First-principles data

Mg₁₄ZnFeO₁₆ (space group Pmmm) by r²SCAN+U → bulk modulus K 169 GPa
yellow-phase CsSnI₃ by r²SCAN+rVV10 → bulk modulus K 16 GPa
NbMnB₃ (space group Cmcm) by DFT-PBEsol → bulk modulus K 297 GPa
Mn₅SiC (space group Cmcm) by DFT-r2SCAN → bulk modulus K 133 GPa
MgFeRh (space group P4/nmm) by DFT-r2SCAN → bulk modulus K 95 GPa
HfZr₅C₅ (space group C2/m) by DFT-r2SCAN → bulk modulus K 204 GPa
Ag₇Pt₂ (space group I4/mmm) by EAM (force field) → bulk modulus K 119 GPa
BGO (Bi₄Ge₃O₁₂) by DFT-PBE → bulk modulus K 46 GPa
Mg₂Si (space group Fm3̄m) by revPBE → bulk modulus K 52 GPa; vs expt.: bulk modulus = 55 GPa
MnHfV2O6 (space group P1) by r²SCAN+U → bulk modulus K 189 GPa
SrPdPtGa₂ (space group P4/nmm) by DFT-r2SCAN → bulk modulus K 99 GPa
ZrCoCuIn (space group F4̄3m) by DFT-r2SCAN → bulk modulus K 130 GPa
FePdPt3 (space group P-1) by PET-OMat-S (machine-learned potential) → bulk modulus K 160 GPa
Sc2TiGaN (space group P4/mmm) by DFT-r2SCAN → bulk modulus K 128 GPa
SrYCuTe₂S (space group Cmcm) by r²SCAN+rVV10 → bulk modulus K 53 GPa
BaRuAs (space group P4/nmm) by rVV10 → bulk modulus K 32 GPa
Zn2SnSe4 (space group I-42m) by DFT-r2SCAN → bulk modulus K 37 GPa
Mg2ZnMoN4 (space group I-42m) by DFT-r2SCAN → bulk modulus K 140 GPa
RbPrCdS₃ (space group Cmcm) by r²SCAN+rVV10 → bulk modulus K 28 GPa
MnP-type RhSb by DFT-r2SCAN → bulk modulus K 147 GPa
Y6Fe2In (space group Immm) by DFT-r2SCAN → bulk modulus K 53 GPa
rock-salt RbCl (space group Fm-3m) by vdW-DF2 → bulk modulus K 23 GPa; vs expt.: bulk modulus = 15.6 GPa (rocksalt, 293 K)
ZrZn₄ (space group Fm3̄m) by DFT-r2SCAN → bulk modulus K 101 GPa
V₃Sb₄ (space group C2/m) by r²SCAN+rVV10 → bulk modulus K 72 GPa
CaLaPd₂Si₄ (space group Amm2) by DFT-PBEsol → bulk modulus K 106 GPa
Al5Si4C4N5 (space group Cmc21) by r²SCAN+rVV10 → bulk modulus K 220 GPa
SrNiCuAu (space group Pm), 1 + 1 superlattice by PET-OMat-S (machine-learned potential) → bulk modulus K 59 GPa
LaZrPt₂Ge₂ (space group P3̄m1) by SevenNet-l3i5 (machine-learned potential) → bulk modulus K 115 GPa
PdPtIn₃Ga (space group Pma2), 2 + 2 superlattice by PET-MAD-S 1.6 (machine-learned potential) → bulk modulus K 90 GPa
Sm₂RhGe₃ (space group P6/mmm) by DFT-r2SCAN → bulk modulus K 97 GPa
Hf₃Pt₃Sb₄ (space group I4̄3d) by DFT-r2SCAN → bulk modulus K 142 GPa
ordered Na₀.₅Li₁.₅CuSn (space group I4̄2d) by DFT-r2SCAN → bulk modulus K 52 GPa